Calculated properties

With r2SCAN+rVV10, we obtain for Ca2PI in R-3m a field gradient Vzz (Ca) of 1.72 ×10²¹ V/m², a field gradient's asymmetry (Ca) of 0.00, a quadrupole coupling size (Ca) of 1.69 MHz, a highest NQR line (Ca) of 0.363 MHz, a field gradient Vzz (P) of 1.30 ×10²¹ V/m² and a field gradient's asymmetry (P) of 0.00. Calculations on C on O's site in HfO2 in Pca21 (site 4a at 0.23 0.96 0.75) with r2SCAN with HSE06 band edges yield a unpaired electrons (charge +4) of 0.00, a unpaired electrons (charge +2) of 0.00, a unpaired electrons (charge +1) of 1, a unpaired electrons (charge 0) of 0.00, a unpaired electrons (charge -1) of 1 and a unpaired electrons (charge -2) of 0.00. Calculations on VNi4Pt in F-43m with r2SCAN yield an interband ε2 (0.5 eV) of 105, an interband ε2 (0.75 eV) of 133, an interband ε2 (1 eV) of 97, an interband ε2 (1.25 eV) of 60, an interband ε2 (1.5 eV) of 46 and an interband ε2 (2 eV) of 32. Calculations on BaPdGe2 in Cmcm with r2SCAN yield a width of hyperbolic range of 0.00 eV and a mean interband ε2 from 800 to 2500 nm of 23. With PBEsol+DMFT at 600 K with a fixed double counting, paramagnetic, we obtain for Hf2MoIn in Fm-3m (double counting: fixed, bands: pbesol, kelvin: 600) a paramagnet's gap by DMFT of 0.0 eV, a mass enhancement by DMFT of 1.02, an electronic heat capacity coefficient γ by DMFT, per formula unit of 5.3 mJ/(mol K²), a paramagnet's largest lasting local moment along one axis by DMFT of 0.03 μB and a largest instantaneous local moment along one axis by DMFT of 1.60 μB. With EAM (force field), we obtain for Pt2Pd2Co3Ni in C2/m a bulk modulus of 216 GPa. Calculations on Eu substituting for Sr in Sr2Ir3Rh in R-3m (1 in 8) with PBEsol yield a density of states within about 0.4 eV of the Fermi level of 1.179 states/eV per atom, a spin polarisation near the Fermi level of 22.32 %, a net spin moment of the cell of 6.421 μB and a largest spin moment on one atom of 6.506 μB. With r2SCAN, we obtain for La3Au4Al7 in C2/m a bulk modulus of 92 GPa. Calculations on NiAs-type IrSn with r2SCAN yield a states at Fermi level with spin-orbit coupling of 0.41 per eV per atom. With r2SCAN, we obtain for Nd6Pd13Zn4 in Im-3m a states at the Fermi level of 0.33 per eV per atom. Calculations on Sb4O5Cl2 in P21/c with r2SCAN+rVV10 yield a layer ionisation energy of 7.08 eV, a layer electron affinity of 3.53 eV, a layer thickness between outermost nuclei of 5.77 Å, a layer spacing in the crystal of 6.18 Å and a shortest contact between layers of 3.24 Å. With r2SCAN+rVV10, we obtain for Fm-3m ZrO2(110) on C2/m BaBiO3(111) a work of separation of 2.04 J/m², a shortest distance across of 2.01 Å and an interface dipole of -0.49 eV. Calculations on Fe3Al5O12 in C2/m with r2SCAN+U yield an electron mass (along b) of 9.3 m_e. Calculations on a Li_Zn center in ZnAlON in Pmc21 with r2SCAN with HSE06 band edges (remark: further charges may be stable) yield an emission width at 300 K (electron capture at charge 0) of 0.60 eV. Calculations on stephanite (Ag5SbS4) (using the r²SCAN-relaxed structure) with TASK yield a computed least direct gap of 1.55 eV. As measured, Ag5SbS4 (Cmc21) has a band gap of 1.62 eV (stephanite, powder, diffuse reflectance spectroscopy). Calculations on Zr3RhIr2 in Immm with r2SCAN yield a formation energy of -0.97 eV per atom. With r2SCAN, we obtain for MnNi6Pt5 in Cmmm an electrons per atom (filled shells, Mn 3d) of 5.6, a band centre from the Fermi level (filled shells, Mn 3d) of -2.66 eV, an electrons per atom (filled shells, Ni 3d) of 8.7, a band centre from the Fermi level (filled shells, Ni 3d) of -2.06 eV, an electrons per atom (filled shells, Pt 5d) of 9.0 and a band centre from the Fermi level (filled shells, Pt 5d) of -3.65 eV. Calculations on holes in the valence band of Au3AsS3 in R3c with r2SCAN + spin-orbit coupling yield a highest power factor over relaxation time (300 K) of 5.9 ×10¹⁰ W/(m K² s), a highest power factor over relaxation time (600 K) of 11 ×10¹⁰ W/(m K² s) and a highest power factor over relaxation time (900 K) of 15 ×10¹⁰ W/(m K² s). With r2SCAN, we obtain for an isolated Ge solute atom in CoNi7Si8 in P-1 a heat of solution of Ge of 0.21 eV, a heat of solution of Ge at saturation of 0.21 eV and a change of volume by one atom of Ge of 2.6 Å³. Calculations on Ca(OH)2 in P-3m1 with r2SCAN+rVV10 (remark: the highest polar mode's) yield a TO phonon at Γ of 3790 cm⁻¹. With r2SCAN+rVV10, we obtain for C2H10N2O6P2Zn2 in P21/c an electron mass (at 23° from the normal to the bc plane) of 1.1 m_e, an electron mass (along b) of 1.7 m_e and an electron mass (along [10−1]) of 2.2 m_e. Calculations on Ba2ZnBi2(010) on CuGaSe2(101) with r2SCAN+rVV10 with HSE06 band edges yield a valence offset (film less substrate) of 1.19 eV and a conduction offset (film less substrate) of -0.141 eV. With r2SCAN, we obtain for the (0001) surface of LaNi3 in R-3m (remark: on (0001), next to La and Ni) a barrier to splitting gaseous H2 in r2SCAN of 0.037 eV, an energy of H2's fragments side by side in r2SCAN of -1.55 eV and a transition-state energy for splitting H2 in r2SCAN of 0.04 eV. With HSE06, we obtain for a Ce_In center in melt-quenched amorphous InGaZnO4 (mean value for the sites sampled) (remark: this method failed its lab check; a learned potential made the glass) a transition level above valence band (+1/0) of 2.24 eV and a transition level below conduction band (+1/0) of 0.43 eV.